Task: estimate the DFT-r2SCAN result for orthorhombic HfZrAuZn (space group Amm2).
Answer: ħω_p (intraband, unscreened) 3.83 eV, unscreened plasma energy (minimum over polarisation directions) 2.56 eV, energy of the lowest plasmon mode 14.55 eV, localized surface plasmon resonance quality factor −ε<sub>1</sub>/ε<sub>2</sub> at 633 nm 0.20, solar absorptance at zero transmittance 44 % and luminous transmittance T<sub>lum</sub> for a 10 nm thin film 34 %

Task: estimate the DFT-PBEsol result for hexagonal YAl<sub>2</sub> (yttrium dialuminide) (space group P6/mmm) ((0001) biaxial strain, ε = -2%) (remark: without LO-TO splitting).
Answer: top zone-centre optical mode 398 cm⁻¹

Task: estimate the DFT-r2SCAN result for rhombohedral AcScF<sub>6</sub> (space group R-3).
Answer: E above hull 115 meV atom⁻¹, crystal binding energy relative to isolated atoms 5.90 eV per atom, mass per unit volume 3.90 g/cm³ and SOC-corrected formation energy -4.299 eV per atom

Task: estimate the DFT-r2SCAN result for Pd4Pt3P2 (space group P-1).
Answer: closest Pd–P contact distance 2.31 angstrom and closest Pt–P contact distance 2.35 angstrom

Task: estimate the DFT-r2SCAN result for tetragonal Nb<sub>5</sub>IrPt<sub>4</sub> (space group P4/mmm).
Answer: Fermi-level density of states g(E<sub>F</sub>) in the presence of SOC 0.59 per eV per atom and cohesive energy with SOC 6.56 eV per atom

Q: What does DFT-r2SCAN give for Pb3SnSe2Te2 (space group P4/mmm) (+1.5% uniaxial strain along [110], other dimensions held)?
A: The energy relative to the unstrained structure is 2.544 meV atom⁻¹ and the uniaxial stress σ (positive in tension) is 1.688 GPa.

Task: estimate the r2SCAN+U+rVV10 result for Cs2CaMnBr6 (space group P-3m1).
Answer: largest sphere-integrated spin magnetisation 4.56 μ_B

In the lab, K2MoO3(SeO3) (P21/c) shows a volume of 16.50 Å³/atom (diffraction).
Q: What does DFT-r2SCAN give for monoclinic K<sub>2</sub>MoO<sub>3</sub>(SeO<sub>3</sub>) (space group P2<sub>1</sub>/c)?
A: The atomic volume is 16 Å³ per atom.

Q: What does DFT-HSE06 give for substitutional zinc on the gallium site in zinc-blende gallium arsenide (remark: shallow levels aren't counted)?
A: The only stable defect charge is -1 e.

Q: What does DFT-HSE06 give for Cl on O's site in tetragonal PbTiO3 (space group P4mm) (site 1b at 0.5 0.5 0.84) (remark: further charges may be stable)?
A: The ZPL for capture of a valence-band hole (initial charge state 0) is 2.32 eV, the E<sub>rel</sub> (h⁺ capture at q = 0) is 0.87 eV, the average phonon energy ⟨ħω⟩ for hole trapping at a defect of charge 0 is 84 meV, the lower bound on the electron–phonon coupling strength (Huang–Rhys S) for hole capture at defect charge 0 is 10.4, the classical barrier for nonradiative hole capture in charge state 0 is 0.60 eV and the E<sub>em</sub> (radiative h⁺ capture, initial charge 0) is 1.45 eV.

Q: What does r2SCAN + spin-orbit coupling give for tetragonal La<sub>4</sub>YN<sub>5</sub> (space group I4) (remark: The undoped crystal's own electrons and holes change the coefficient by 10 μV/K or more up to 10¹⁹ per cm³ at 600 K and up to 10²⁰ at 900 K, and the second set's often at heavier doping and lower temperature too. Those values, of which some even have their sign reversed, hang on the gap, and on giving electrons and holes the same relaxation time. r2SCAN usually makes a gap too narrow. HSE06 gives these bands a gap of 0.92 eV)?
A: The Seebeck coefficient α at 300 K without doping is -362 uV/K, the Seebeck coefficient α at 600 K without doping is -191 uV/K and the Seebeck coefficient α at 900 K without doping is -138 uV/K.

Q: What does DFT-r2SCAN give for monoclinic La<sub>2</sub>PdAu<sub>2</sub> (space group C2/m)?
A: The average La Bader charge is 1.56 e, the average Pd Bader charge is -0.82 e and the average Au Bader charge is -1.15 e.

Q: What does r2SCAN shifted to the HSE06 gap give for CaV2O6 (space group C2/c)?
A: The E<sub>onset</sub> (direct absorption, α = 1/μm) is 4.77 eV, the calculated absorption threshold measured from the band-gap energy is 0.07 eV, the E<sub>onset</sub> (direct absorption, α = 10/μm) is 4.94 eV, the direct contribution to the absorption coefficient at 589 nm is 0.00 per μm and the theoretical maximum power conversion efficiency of a 0.5 μm thick solar cell from direct absorption is 0.0 %.

Q: What does DFT-r2SCAN give for hexagonal Y<sub>3</sub>PtGa<sub>3</sub>Ge<sub>2</sub> (space group P-62m)?
A: The Y-site V<sub>zz</sub> is -1.58 ×10²¹ V/m², the Ga-site V<sub>zz</sub> is -6.76 ×10²¹ V/m², the Ga quadrupolar asymmetry parameter η<sub>Q</sub> is 0.08, the Ga NQCC (absolute value) is 28.0 MHz and the Ga NQR frequency ν<sub>NQR</sub> (highest line) is 14.0 MHz.

Q: What does r2SCAN+rVV10 give for CdCl2 (space group R-3m)?
A: The Cd-site V<sub>zz</sub> is 1.93 ×10²¹ V/m², the Cd quadrupolar asymmetry parameter η<sub>Q</sub> is 0.00, the Cl-site V<sub>zz</sub> is -2.95 ×10²¹ V/m², the Cl quadrupolar asymmetry parameter η<sub>Q</sub> is 0.00, the Cl NQCC (absolute value) is 5.82 MHz and the Cl NQR frequency ν<sub>NQR</sub> (highest line) is 2.91 MHz.

Q: What does BEEF-vdW give for orthorhombic Ni<sub>10</sub>Ag<sub>2</sub>ZnSb<sub>3</sub> (space group Pmm2) (pair in the close arrangement) (remark: doubtful: it includes the strain energy of another functional's geometry)?
A: The pair binding energy (negative = bound) is -0.762 eV.

Task: estimate the optB88-vdW result for trigonal Mn<sub>2</sub>Ga<sub>2</sub>S<sub>5</sub> (space group P-3m1) (remark: not the ground state).
Answer: DOS spin polarization near E<sub>F</sub> 17.31 % and largest atomic spin magnetic moment 4.344 μ_B

Q: What does r2SCAN+rVV10 give for monoclinic RbHS<sub>3</sub> (space group P2<sub>1</sub>)?
A: The average Rb Bader charge is 0.83 e, the average H Bader charge is 0.15 e and the average S Bader charge is -0.33 e.

Task: estimate the r2SCAN+rVV10 result for orthorhombic Cs<sub>2</sub>NaTlSb<sub>2</sub> (space group Ibam).
Answer: closest Tl–Sb contact distance 2.99 angstrom, closest Na–Sb contact distance 3.21 angstrom and closest Cs–Sb contact distance 3.81 angstrom

Task: estimate the DFT-HSE06 result for tetragonal In<sub>2</sub>GaAsSb<sub>2</sub> (space group P-4m2).
Answer: calculated energy of the lowest unoccupied state relative to the highest occupied state 0.190 eV

Q: What does derived from HSE06, and from the study of self-trapping (r2SCAN, with the carrier's self-interaction removed), with any spin-orbit correction give for monoclinic Rb<sub>5</sub>Ti<sub>4</sub>O<sub>6</sub>F<sub>9</sub> (space group C2/m)?
A: The calculated E<sub>g</sub> (incl. any SOC shift) − small electron polaron level depth is 2.29 eV.

In the lab, Al2SiO5 (andalusite, Pnnm) shows a density of 3.18 g/cm³.
Task: estimate the DFT-r2SCAN result for monoclinic Al<sub>2</sub>SiO<sub>5</sub> (space group C2/c).
Answer: mass per unit volume 3.99 g/cm³, decomposition energy (negative if stable) 85 meV atom⁻¹ and crystal binding energy relative to isolated atoms 6.38 eV per atom

Task: estimate the r2SCAN + spin-orbit coupling result for tetragonal Sr<sub>2</sub>CaPN (space group P4/mmm) (remark: The undoped crystal's own electrons and holes change the coefficient by 10 μV/K or more up to 10¹⁹ per cm³ at 900 K, and the second set's often at heavier doping and lower temperature too. Those values hang on the gap, and on giving electrons and holes the same relaxation time. r2SCAN usually makes a gap too narrow. HSE06 gives these bands a gap of 1.06 eV).
Answer: Seebeck coefficient α at 600 K without doping -127 uV/K and Seebeck coefficient α at 900 K without doping -82 uV/K

Q: What does HSE06 + spin-orbit coupling give for electrons in tetragonal TlS (space group I4/mcm)?
A: The (S²σ/τ)_max at T = 300 K subject to abs(S) ≥ 100 μV/K is 9.7 ×10¹⁰ W/(m K² s) and the (S²σ/τ)_max at T = 600 K subject to abs(S) ≥ 100 μV/K is 39 ×10¹⁰ W/(m K² s).

Q: What does DFT-r2SCAN give for the F 1s core level of BaTiOF4 (space group Pbcm) (reference: LiF, in space group 225)?
A: The core-level ΔE<sub>b</sub> is 0.16 eV, the ΔBE (initial-state contribution) is 1.51 eV and the final-state screening contribution to the chemical shift is -1.35 eV.

Q: What does DFT-PBEsol give for rhombohedral Y<sub>3</sub>GaAl<sub>3</sub>P<sub>7</sub> (space group R3m)?
A: The average electron effective mass is 1.26 m₀.

Task: estimate the DFT-HSE06 result for cubic Rb<sub>2</sub>KIrO<sub>6</sub> (space group Fm-3m).
Answer: calculated lowest direct bandgap 1.47 eV, calculated band gap with SOC 1.39 eV and calculated lowest direct bandgap including spin-orbit interaction 1.41 eV

Q: What does DFT-r2SCAN give for hexagonal Zr<sub>3</sub>Ti<sub>2</sub>Sn<sub>3</sub> (space group P6<sub>3</sub>/mcm)?
A: The Fermi-level density of states g(E<sub>F</sub>) in the presence of SOC is 0.54 per eV per atom.

Task: estimate the DFT-r2SCAN result for monoclinic Zr<sub>6</sub>Ga<sub>2</sub>C (space group P2<sub>1</sub>/c).
Answer: elastic constant C<sub>44</sub> 75.6 GPa, elastic constant C<sub>55</sub> 56.2 GPa, elastic constant C<sub>66</sub> 50.2 GPa, elastic constant C<sub>15</sub> -1.1 GPa, elastic constant C<sub>25</sub> 1.0 GPa and elastic constant C<sub>35</sub> 3.3 GPa

Q: What does r2SCAN+rVV10 give for monoclinic Rb<sub>2</sub>PbCeSe<sub>4</sub> (space group P2/m)?
A: The electron DOS effective mass is 23 m₀, the effective density of states in the conduction band at 300 K is 2.7e+21 cm⁻³, the energy separation between the two lowest conduction bands is 0.00 eV, the valence-band hole effective mass is 0.99 m₀, the hole density-of-states effective mass is 1.2 m₀ and the valence-band effective DOS at 300 K is 3.5e+19 cm⁻³.

Q: What does DFT-r2SCAN give for tetragonal LaRhGa (space group P4/nmm)?
A: The closest Rh–Ga contact distance is 2.54 angstrom and the closest La–Rh contact distance is 3.10 angstrom.

Q: What does DFT-r2SCAN give for NpRu6Ga5 (space group Cmmm)?
A: The shear modulus μ is 70 GPa and the Young's modulus (Y) is 189 GPa.